| Formula | Symmetry | Method | Result | measured |
|---|---|---|---|---|
| Sr2Mg3Rh2 | C2/m | r²SCAN | energy above hull 22 meV/atom; cohesive energy 3.12 eV/atom; states at Fermi level 0.51 per eV per atom; unenhanced Sommerfeld coefficient 8.47 mJ/(mol K²); density 4.48 g/cm³ | - |
| NaLiIrCl6 | P-31c | r²SCAN | energy above hull 15 meV/atom; cohesive energy 3.22 eV/atom; states at Fermi level 0.30 per eV per atom; unenhanced Sommerfeld coefficient 6.39 mJ/(mol K²); density 3.52 g/cm³; formation energy with spin-orbit coupling -1.290 eV/atom | - |
| orthorhombic RuMn3V4 | Pmmm, orthorhombic | r²SCAN | energy above hull 8 meV/atom; cohesive energy 4.59 eV/atom; states at Fermi level 0.53 per eV per atom; unenhanced Sommerfeld coefficient 10.00 mJ/(mol K²); density 7.26 g/cm³ | - |
| Ca6CuIn3 | P21/m | r²SCAN | energy above hull 65 meV/atom; cohesive energy 2.72 eV/atom; states at Fermi level 0.39 per eV per atom; unenhanced Sommerfeld coefficient 9.1 mJ/(mol K²); density 3.72 g/cm³ | - |
| monoclinic Ru2La2Ca3 | C2/m, monoclinic | r²SCAN | energy above hull 49 meV/atom; cohesive energy 3.94 eV/atom; states at Fermi level 0.65 per eV per atom; unenhanced Sommerfeld coefficient 10.71 mJ/(mol K²); density 4.73 g/cm³ | - |
| monoclinic PtPdIr | C2/m, monoclinic | r²SCAN | energy above hull 93 meV/atom; cohesive energy 5.57 eV/atom; states at Fermi level 1.19 per eV per atom; unenhanced Sommerfeld coefficient 8.43 mJ/(mol K²); density 18.54 g/cm³; formation energy with spin-orbit coupling 0.057 eV/atom | - |
| orthorhombic HfIr2Si | Cmcm, orthorhombic | r²SCAN | energy above hull 23 meV/atom; cohesive energy 7.32 eV/atom; states at Fermi level 0.57 per eV per atom; unenhanced Sommerfeld coefficient 5.40 mJ/(mol K²); density 16.03 g/cm³; formation energy with spin-orbit coupling -0.989 eV/atom | - |
| cubic Al2Th | Fd-3m, cubic | r²SCAN | energy above hull 58 meV/atom; cohesive energy 4.82 eV/atom; states at Fermi level 0.88 per eV per atom; unenhanced Sommerfeld coefficient 6.21 mJ/(mol K²); density 7.32 g/cm³; formation energy with spin-orbit coupling -0.452 eV/atom | Al2Th (AlB2 type, P6/mmm): density = 6.84 g/cm³ (powder, experimental density); Al2Th (P6/mmm): formation enthalpy = -140 kJ/mol (298 K, direct synthesis calorimetry) |
| Ce2RhIr3Si4 | P-4m2 | r²SCAN | energy above hull 0.0 meV/atom; cohesive energy 6.47 eV/atom; states at Fermi level 0.67 per eV per atom; unenhanced Sommerfeld coefficient 15.8 mJ/(mol K²); density 10.45 g/cm³; formation energy with spin-orbit coupling -1.127 eV/atom | - |
| monoclinic AgK2I4 | P21/m, monoclinic | r2SCAN+rVV10 | energy above hull 36 meV/atom; cohesive energy 2.56 eV/atom; states at Fermi level 0.09 per eV per atom; unenhanced Sommerfeld coefficient 1.54 mJ/(mol K²); density 4.32 g/cm³; formation energy with spin-orbit coupling -1.006 eV/atom | - |
| rhombohedral Al3ZnPd4 | R-3m, rhombohedral | r²SCAN | energy above hull 21 meV/atom; cohesive energy 4.40 eV/atom; states at Fermi level 0.33 per eV per atom; unenhanced Sommerfeld coefficient 6.16 mJ/(mol K²); density 8.40 g/cm³ | - |
| orthorhombic Pt3Y2P | Fmmm, orthorhombic | r²SCAN | energy above hull 69 meV/atom; cohesive energy 6.08 eV/atom; states at Fermi level 0.29 per eV per atom; unenhanced Sommerfeld coefficient 4.02 mJ/(mol K²); density 11.08 g/cm³; formation energy with spin-orbit coupling -1.276 eV/atom | - |
| tetragonal Sn2In6RhLa2 | P4/mmm, tetragonal | r²SCAN | energy above hull 2 meV/atom; cohesive energy 3.69 eV/atom; states at Fermi level 0.38 per eV per atom; unenhanced Sommerfeld coefficient 9.9 mJ/(mol K²); density 7.76 g/cm³; formation energy with spin-orbit coupling -0.587 eV/atom | - |
| orthorhombic GaPt4Ni | Cmmm, orthorhombic | r²SCAN | energy above hull 1 meV/atom; cohesive energy 5.40 eV/atom; states at Fermi level 0.57 per eV per atom; unenhanced Sommerfeld coefficient 8.04 mJ/(mol K²); density 17.63 g/cm³; formation energy with spin-orbit coupling -0.336 eV/atom | - |
| tetragonal YLa4P5 | I4/m, tetragonal | r2SCAN+rVV10 | energy above hull 20 meV/atom; cohesive energy 5.71 eV/atom; states at Fermi level 0.03 per eV per atom; unenhanced Sommerfeld coefficient 0.6 mJ/(mol K²); density 4.97 g/cm³ | - |
| monoclinic TiTeS | C2/m, monoclinic | r2SCAN+rVV10 | energy above hull 52 meV/atom; cohesive energy 4.65 eV/atom; states at Fermi level 0.27 per eV per atom; unenhanced Sommerfeld coefficient 1.89 mJ/(mol K²); density 4.69 g/cm³; formation energy with spin-orbit coupling -1.150 eV/atom | - |
| NpB4 | P4/mbm | r²SCAN | energy above hull 0.0 meV/atom; cohesive energy 6.42 eV/atom; states at Fermi level 0.21 per eV per atom; unenhanced Sommerfeld coefficient 2.45 mJ/(mol K²); density 9.03 g/cm³; formation energy with spin-orbit coupling -0.580 eV/atom | - |
| orthorhombic Pd2Zr3N | Cmmm, orthorhombic | r²SCAN | energy above hull 93 meV/atom; cohesive energy 6.04 eV/atom; states at Fermi level 0.64 per eV per atom; unenhanced Sommerfeld coefficient 9.06 mJ/(mol K²); density 8.35 g/cm³ | - |
| Zr4ZnP | P4/mcc | r²SCAN | energy above hull 53 meV/atom; cohesive energy 5.29 eV/atom; states at Fermi level 0.76 per eV per atom; unenhanced Sommerfeld coefficient 10.68 mJ/(mol K²); density 6.63 g/cm³ | - |
| tetragonal AgSrSi3 | I4mm, tetragonal | r²SCAN | energy above hull 137 meV/atom; cohesive energy 3.92 eV/atom; states at Fermi level 0.23 per eV per atom; unenhanced Sommerfeld coefficient 2.65 mJ/(mol K²); density 4.70 g/cm³ | - |
| monoclinic Al14Cu3Se24 | Cm, monoclinic | r²SCAN | energy above hull 70 meV/atom; cohesive energy 3.82 eV/atom; states at Fermi level 0.23 per eV per atom; unenhanced Sommerfeld coefficient 22.6 mJ/(mol K²); density 4.70 g/cm³ | - |
| rhombohedral Ce3KRb4Se8 | R-3m, rhombohedral | r2SCAN+rVV10 | energy above hull 19 meV/atom; cohesive energy 4.21 eV/atom; states at Fermi level 0.94 per eV per atom; unenhanced Sommerfeld coefficient 35.5 mJ/(mol K²); density 4.56 g/cm³ | - |
| tetragonal Ru5Sc2GeB2 | P4/mbm, tetragonal | r²SCAN | energy above hull 0.0 meV/atom; cohesive energy 6.22 eV/atom; states at Fermi level 0.75 per eV per atom; unenhanced Sommerfeld coefficient 17.7 mJ/(mol K²); density 8.79 g/cm³ | - |
| orthorhombic Ta3SiTe6 | Pnma, orthorhombic | r2SCAN+rVV10 | energy above hull 0.0 meV/atom; cohesive energy 4.93 eV/atom; states at Fermi level 0.37 per eV per atom; unenhanced Sommerfeld coefficient 8.7 mJ/(mol K²); density 8.52 g/cm³; formation energy with spin-orbit coupling -0.437 eV/atom | - |
| tetragonal Pd5CoAs | P4/mmm, tetragonal | r²SCAN | energy above hull 16 meV/atom; cohesive energy 4.23 eV/atom; states at Fermi level 0.29 per eV per atom; unenhanced Sommerfeld coefficient 4.83 mJ/(mol K²); density 10.34 g/cm³ | - |
| orthorhombic Zn2IrHf | Pmmn, orthorhombic | r²SCAN | energy above hull 80 meV/atom; cohesive energy 4.66 eV/atom; states at Fermi level 0.35 per eV per atom; unenhanced Sommerfeld coefficient 3.28 mJ/(mol K²); density 13.45 g/cm³; formation energy with spin-orbit coupling -0.551 eV/atom | - |
| orthorhombic SnAl2Ba3Ge | Imm2, orthorhombic | r²SCAN | energy above hull 10 meV/atom; cohesive energy 3.52 eV/atom; states at Fermi level 0.36 per eV per atom; unenhanced Sommerfeld coefficient 5.95 mJ/(mol K²); density 4.57 g/cm³; formation energy with spin-orbit coupling -0.605 eV/atom | - |
| rhombohedral Pt6NiBa2P | R-3m, rhombohedral | r²SCAN | energy above hull 51 meV/atom; cohesive energy 5.32 eV/atom; states at Fermi level 0.44 per eV per atom; unenhanced Sommerfeld coefficient 10.3 mJ/(mol K²); density 12.31 g/cm³; formation energy with spin-orbit coupling -0.669 eV/atom | - |
| tetragonal Zn8Pd | I4/mmm, tetragonal | r²SCAN | energy above hull 45 meV/atom; cohesive energy 1.91 eV/atom; states at Fermi level 0.19 per eV per atom; unenhanced Sommerfeld coefficient 4.14 mJ/(mol K²); density 8.36 g/cm³ | - |
| La2Ni3RhGa4 | P-4m2 | r²SCAN | energy above hull 13 meV/atom; cohesive energy 4.51 eV/atom; states at Fermi level 0.62 per eV per atom; unenhanced Sommerfeld coefficient 14.7 mJ/(mol K²); density 7.88 g/cm³ | - |
| tetragonal Ga2CoMn | I4/mmm, tetragonal | r²SCAN | energy above hull 50 meV/atom; cohesive energy 3.59 eV/atom; states at Fermi level 0.28 per eV per atom; unenhanced Sommerfeld coefficient 2.64 mJ/(mol K²); density 8.04 g/cm³ | - |
| trigonal AlMn2O6 | P-31m, trigonal | r2SCAN+U | energy above hull 111 meV/atom; states at Fermi level 0.67 per eV per atom; unenhanced Sommerfeld coefficient 14.31 mJ/(mol K²); density 4.75 g/cm³ | - |